First-principles data

When SrLaCrO4 (space group I4mm) is calculated with r²SCAN+U, the effective mass of holes in the a–b plane is 2.7 m_e. When wolframite-type ZnWO4 (-1% uniaxial strain along [010]) is calculated with MACE-MPA-0+D3(BJ) (machine-learned potential) (remark: without LO-TO splitting), the highest optical phonon frequency at Γ is 856 1/cm. Experiment gives unstrained ZnWO4 (P2/c) a highest zone-centre phonon of 906 cm⁻¹ (Raman spectroscopy). When hexagonal InGaBP3 (space group P6_3mc, No. 186) (-3% biaxial strain in the (0001) plane) is calculated with GGA-PBEsol (remark: without LO-TO splitting), the highest optical phonon frequency at Γ is 684 1/cm. We ran r²SCAN on orthorhombic Sc6MgPt5 (space group Immm, No. 71) and found that its reflectance dip wavelength is 390 nm and its reflectivity at the dip is 28 %.